First-principles data

compound	case	functional	average volume per atom [Å³ per atom]	experimental value
CrB-type NiB	(100) in-plane biaxial strain of -3.6%	DFT (LDA)	7.4	unstrained NiB (Cmcm): volume 8.02 Å³/atom (diffraction)